- C2H8N2O3 (Pna21, No. 33): r2SCAN+rVV10 volume per atom 8.5 Å3/atom; vs measured: volume = 9.27 Å³/atom (173 K, diffraction)
- RhPt3B4 (C222, No. 21): DFT-PBEsol (remark: doubtful: it relaxed to a cell whose proportions differ from the given one's by over 8%) volume per atom 13.4 Å3/atom
- ordered Sn0.25Ge0.75B3 (Ima2, No. 46): hybrid DFT (HSE06) volume per atom 11.0 Å3/atom
- MoSn4 (I-42m, No. 121): DFT-PBEsol volume per atom 23.5 Å3/atom
- Zr2MoGe2 (P4/mbm): DFT-PBEsol volume per atom 17.4 Å3/atom
- GaAlNP (P3m1, No. 156): DFT-PBEsol volume per atom 15.4 Å3/atom
- ordered Si0.5Ge0.125Sn0.375 (P2, No. 3), +1.2% [001] uniaxial strain: DFT (r2SCAN) volume per atom 25.7 Å3/atom
- Ca16Mg12Ga (Cm, No. 8): DFT (r2SCAN) volume per atom 32.2 Å3/atom